Calculated properties

1. BSiSbN4 (R3): HSE06+BSE EB of the lowest-lying direct exciton 0.853 eV, lowest dipole-allowed exciton energy 3.422 eV, index of refraction at 589 nm (excitons included) 2.074
2. γ-CuI (F-43m): rev-vdW-DF2 average volume per atom 27.5 Å³/atom [experiment: volume 27.74 Å³/atom (diffraction)]
3. Mg5Ag4Bi (P4/mmm): r²SCAN shear modulus 17.0 GPa, elastic modulus (E) 46.8 GPa, Poisson's ratio ν 0.38, theoretical density 6.40 g/cm^3, modulus of hydrostatic compression 62.3 GPa, Ranganathan–Ostoja-Starzewski anisotropy index 1.2
4. Cu3Au (110)/K3AuO (110) stack: r2SCAN+rVV10 minimum interfacial distance 1.81 Å, interfacial dipole 3.42 eV